The first ionization energy is 4.07 eV for Fr, 5.28 eV for Ra, 5.38 eV for Ac, 6.31 eV for Th, 6.19 eV for U and 6.27 eV for Np.